Q: What does PBEsol+DMFT give for Co2ZnSn (Fm-3m) (+2.4% biaxial strain in the (110) plane, other dimensions held)?
A: The γel is 15.992 mJ/(mol K²).

Task: estimate the r2SCAN result for Sc6AlSi2 (Immm).
Answer: ΔE_hull 29 meV atom⁻¹, cohesive energy Ec 4.70 eV/atom, Fermi-level density of states 0.69 per eV per atom, Sommerfeld parameter γ from the bare DOS at EF 14.67 mJ/(mol K²) and ρ 3.14 g/cm^3

Q: What does r2SCAN give for CrRhPt2 (I4/mmm)?
A: The ΔE_hull is 47 meV atom⁻¹, the cohesive energy Ec is 5.33 eV/atom, the Fermi-level density of states is 1.07 per eV per atom, the Sommerfeld parameter γ from the bare DOS at EF is 10.12 mJ/(mol K²), the ρ is 15.7 g/cm^3 and the formation enthalpy with spin-orbit coupling is -0.261 eV/atom.

Task: estimate the r2SCAN result for rhombohedral Hf2MnCo3 (R-3m, no. 166).
Answer: ΔE_hull 72 meV atom⁻¹, cohesive energy Ec 5.31 eV/atom, Fermi-level density of states 0.58 per eV per atom, Sommerfeld parameter γ from the bare DOS at EF 8.16 mJ/(mol K²), ρ 11.6 g/cm^3 and formation enthalpy with spin-orbit coupling -0.296 eV/atom

Task: estimate the r2SCAN result for tetragonal BaIn6Sn (P4/mmm, no. 123).
Answer: ΔE_hull 28 meV atom⁻¹, cohesive energy Ec 2.76 eV/atom, Fermi-level density of states 0.39 per eV per atom, Sommerfeld parameter γ from the bare DOS at EF 7.36 mJ/(mol K²), ρ 6.48 g/cm^3 and formation enthalpy with spin-orbit coupling -0.300 eV/atom

In experiments on LuOs2 (P63/mmc), the Sommerfeld coefficient is 14.49 mJ/(mol K²) (from the heat capacity, on a polycrystal).
Task: estimate the r2SCAN result for LuOs2 (P63/mmc).
Answer: ΔE_hull 0.0 meV atom⁻¹, cohesive energy Ec 7.26 eV/atom, Fermi-level density of states 0.96 per eV per atom, Sommerfeld parameter γ from the bare DOS at EF 6.78 mJ/(mol K²), ρ 17.79 g/cm^3 and formation enthalpy with spin-orbit coupling -0.446 eV/atom

Q: What does r2SCAN give for rhombohedral ordered BaMg1.5Zn0.5 (R-3m, no. 166)?
A: The ΔE_hull is 59 meV atom⁻¹, the cohesive energy Ec is 1.85 eV/atom, the Fermi-level density of states is 1.11 per eV per atom, the Sommerfeld parameter γ from the bare DOS at EF is 7.89 mJ/(mol K²) and the ρ is 3.61 g/cm^3.

Experimentally, Mo (Im-3m) has a linear thermal expansion coefficient of 4.9 10⁻⁶/K (fiber), a Grüneisen parameter of 1.55 (298 K, ultrasonic bulk modulus with handbook expansion and heat capacity), a heat capacity of 24 J/(mol K) (bcc, 298 K) and a standard entropy of 6.83 cal/(mol K) (298 K, low-temperature calorimetry).
Task: estimate the PBEsol result for cubic Mo (Im-3m, no. 229).
Answer: αV/3 (300 K) 5.011 10⁻⁶/K, Grüneisen constant γ at 300 K 1.651, Cp (300 K) 23.79 J/(mol K) and entropy S at T = 298.15 K 28.79 J/(mol K)

Q: What does PBEsol+DMFT give for rhombohedral MgTi2C (R-3m, no. 166) (+5.4% shear strain between [11-20] and [0001])?
A: The γel is 4.604 mJ/(mol K²).

Task: estimate the r2SCAN result for V2Rh9Zn (P4/mmm).
Answer: ΔE_hull 15 meV atom⁻¹, cohesive energy Ec 5.33 eV/atom, Fermi-level density of states 0.74 per eV per atom, Sommerfeld parameter γ from the bare DOS at EF 21.0 mJ/(mol K²) and ρ 11.19 g/cm^3

Task: estimate the r2SCAN result for Gd2CuO4 (Cmce).
Answer: lattice vibrational entropy at 50 K 12.6 J/(mol K), lattice vibrational entropy at 100 K 44.1 J/(mol K), lattice vibrational entropy at 200 K 108.5 J/(mol K), lattice vibrational entropy at 298 K 161.7 J/(mol K), lattice vibrational entropy at 600 K 271.6 J/(mol K) and lattice vibrational entropy at 1000 K 357.7 J/(mol K)

Task: estimate the r2SCAN result for tetragonal Mg4Bi (I4/m, no. 87).
Answer: ΔE_hull 104 meV atom⁻¹, cohesive energy Ec 1.88 eV/atom, Fermi-level density of states 0.33 per eV per atom, Sommerfeld parameter γ from the bare DOS at EF 3.85 mJ/(mol K²), ρ 4.25 g/cm^3 and formation enthalpy with spin-orbit coupling -0.039 eV/atom

Task: estimate the r2SCAN result for orthorhombic SrCo2GaN (Cmcm, no. 63).
Answer: ΔE_hull 105 meV atom⁻¹, cohesive energy Ec 4.12 eV/atom, Fermi-level density of states 0.58 per eV per atom, Sommerfeld parameter γ from the bare DOS at EF 6.80 mJ/(mol K²) and ρ 6.43 g/cm^3

Task: estimate the r2SCAN result for rhombohedral BaZr(BO3)2 (R-3c, no. 167).
Answer: Cv(50 K) 36 J/(mol K), Cv(100 K) 79 J/(mol K), Cv(200 K) 131 J/(mol K), Cv(298 K) 163 J/(mol K), Cv(600 K) 213 J/(mol K) and Cv(1000 K) 234 J/(mol K)

Q: What does r2SCAN give for hexagonal V2Ir3Pt3 (P-6m2, no. 187)?
A: The ΔE_hull is 73 meV atom⁻¹, the cohesive energy Ec is 6.44 eV/atom, the Fermi-level density of states is 0.69 per eV per atom, the Sommerfeld parameter γ from the bare DOS at EF is 13.04 mJ/(mol K²), the ρ is 18.48 g/cm^3 and the formation enthalpy with spin-orbit coupling is -0.459 eV/atom.

Task: estimate the r2SCAN+U result for rhombohedral CuNi2Fe3(PO4)6 (R3, no. 146).
Answer: ΔE_hull 102 meV atom⁻¹, Fermi-level density of states 0.37 per eV per atom, Sommerfeld parameter γ from the bare DOS at EF 31.7 mJ/(mol K²) and ρ 3.59 g/cm^3

Task: estimate the r2SCAN+U result for trigonal NiPtGeO6 (P-31c, no. 163).
Answer: lattice vibrational entropy at 50 K 7.2 J/(mol K), lattice vibrational entropy at 100 K 31.5 J/(mol K), lattice vibrational entropy at 200 K 93.6 J/(mol K), lattice vibrational entropy at 298 K 152.1 J/(mol K), lattice vibrational entropy at 600 K 283.5 J/(mol K) and lattice vibrational entropy at 1000 K 392.4 J/(mol K)

Q: What does r2SCAN give for orthorhombic LiGaSe2 (Pna21, no. 33)?
A: The lattice vibrational entropy at 50 K is 17.2 J/(mol K), the lattice vibrational entropy at 100 K is 46.0 J/(mol K), the lattice vibrational entropy at 200 K is 94.4 J/(mol K), the lattice vibrational entropy at 298 K is 129.2 J/(mol K), the lattice vibrational entropy at 600 K is 195.6 J/(mol K) and the lattice vibrational entropy at 1000 K is 246.0 J/(mol K).

Q: What does PET-OMAD, anharmonic (SCPH), at 300 K, on a structure that the potential relaxed and DFT didn't give for Na4Sr(CN2)3 (Im-3m) (temperature: 300)?
A: The volume at 300 K from SCPH with a machine-learned potential is 14.76 A^3/atom and the S_vib (300 K, SCPH, MLIP) is 336 J/(mol K).

Task: estimate the r2SCAN result for Sc2ZnIn3 (Fmmm).
Answer: ΔE_hull 62 meV atom⁻¹, cohesive energy Ec 3.20 eV/atom, Fermi-level density of states 0.46 per eV per atom, Sommerfeld parameter γ from the bare DOS at EF 6.54 mJ/(mol K²) and ρ 6.51 g/cm^3

Q: What does r2SCAN+rVV10 give for monoclinic SrAgBiSe3 (P21/m, no. 11)?
A: The lattice vibrational entropy at 50 K is 48.6 J/(mol K), the lattice vibrational entropy at 100 K is 120.0 J/(mol K), the lattice vibrational entropy at 200 K is 212.4 J/(mol K), the lattice vibrational entropy at 298 K is 270.0 J/(mol K), the lattice vibrational entropy at 600 K is 373.8 J/(mol K) and the lattice vibrational entropy at 1000 K is 450.0 J/(mol K).

Task: estimate the r2SCAN result for rhombohedral Hf2Ru3Sb2 (R3m, no. 160).
Answer: lattice vibrational entropy at 50 K 17.5 J/(mol K), lattice vibrational entropy at 100 K 72.8 J/(mol K), lattice vibrational entropy at 200 K 168.0 J/(mol K), lattice vibrational entropy at 298 K 232.4 J/(mol K), lattice vibrational entropy at 600 K 350.7 J/(mol K) and lattice vibrational entropy at 1000 K 438.9 J/(mol K)

Q: What does r2SCAN give for LuAlB4 (Cmmm)?
A: The ΔE_hull is 0.0 meV atom⁻¹, the cohesive energy Ec is 5.98 eV/atom, the Fermi-level density of states is 0.11 per eV per atom, the Sommerfeld parameter γ from the bare DOS at EF is 1.56 mJ/(mol K²) and the ρ is 6.95 g/cm^3.

Task: estimate the r2SCAN result for CuScF5 (C2/c).
Answer: lattice vibrational entropy at 50 K 12.6 J/(mol K), lattice vibrational entropy at 100 K 45.5 J/(mol K), lattice vibrational entropy at 200 K 112.7 J/(mol K), lattice vibrational entropy at 298 K 166.6 J/(mol K), lattice vibrational entropy at 600 K 277.2 J/(mol K) and lattice vibrational entropy at 1000 K 364.0 J/(mol K)

Q: What does r2SCAN give for tetragonal FeAuZn (P4/nmm, no. 129)?
A: The ΔE_hull is 89 meV atom⁻¹, the cohesive energy Ec is 3.25 eV/atom, the Fermi-level density of states is 0.37 per eV per atom, the Sommerfeld parameter γ from the bare DOS at EF is 2.58 mJ/(mol K²), the ρ is 12.21 g/cm^3 and the formation enthalpy with spin-orbit coupling is -0.067 eV/atom.

Task: estimate the r2SCAN result for monoclinic YbP5 (P21/m, no. 11).
Answer: ΔE_hull 13 meV atom⁻¹, cohesive energy Ec 3.69 eV/atom, Fermi-level density of states 0.72 per eV per atom, Sommerfeld parameter γ from the bare DOS at EF 10.14 mJ/(mol K²), ρ 4.51 g/cm^3 and formation enthalpy with spin-orbit coupling -0.540 eV/atom

Q: What does PBEsol+DMFT give for Ti2S (P63/mmc) (on the lattice of Zr2S)?
A: The γel is 7.380 mJ/(mol K²).

Q: What does r2SCAN give for YMg4Ag2 (P42/mnm)?
A: The ΔE_hull is 31 meV atom⁻¹, the cohesive energy Ec is 2.55 eV/atom, the Fermi-level density of states is 0.54 per eV per atom, the Sommerfeld parameter γ from the bare DOS at EF is 8.89 mJ/(mol K²) and the ρ is 4.35 g/cm^3.

Q: What does r2SCAN give for cubic La5Rh3In2 (I213, no. 199)?
A: The ΔE_hull is 14 meV atom⁻¹, the cohesive energy Ec is 4.82 eV/atom, the Fermi-level density of states is 1.06 per eV per atom, the Sommerfeld parameter γ from the bare DOS at EF is 25.0 mJ/(mol K²) and the ρ is 7.69 g/cm^3.

Task: estimate the r2SCAN+rVV10 result for hexagonal RbAgTe (P63/mmc, no. 194).
Answer: lattice vibrational entropy at 50 K 33.6 J/(mol K), lattice vibrational entropy at 100 K 73.8 J/(mol K), lattice vibrational entropy at 200 K 121.8 J/(mol K), lattice vibrational entropy at 298 K 150.9 J/(mol K), lattice vibrational entropy at 600 K 202.8 J/(mol K) and lattice vibrational entropy at 1000 K 240.9 J/(mol K)

Task: estimate the PBEsol+DMFT result for the (100) surface of H2V2O5 (C2/m) (6.0 Å film).
Answer: γel 79.326 mJ/(mol K²)

Q: What does r2SCAN give for monoclinic AgIn(SeO4)2 (C2/m, no. 12)?
A: The Cv(50 K) is 61 J/(mol K), the Cv(100 K) is 119 J/(mol K), the Cv(200 K) is 186 J/(mol K), the Cv(298 K) is 224 J/(mol K), the Cv(600 K) is 272 J/(mol K) and the Cv(1000 K) is 289 J/(mol K).